Co3InSnS2 (R-3m)
functional: r²SCAN
remark: may be too low, without LO-TO splitting
high-frequency edge of the phonon DOS: 427 cm-1

L21 Pd2ZrIn
functional: r²SCAN
high-frequency edge of the phonon DOS: 187 cm-1
average phonon frequency: 113 cm-1
Debye temperature from the first moment of the phonon density of states: 217 K
largest phonon band gap: 0 cm-1
zero-point vibrational energy (ZPVE): 21.0 meV per atom
constant-volume specific heat capacity at 298 K: 0.231 kJ/(kg K)
observed: Debye temperature = 221 K (polycrystal, calorimetric, T^3 term of low-temperature heat capacity in 5 kOe)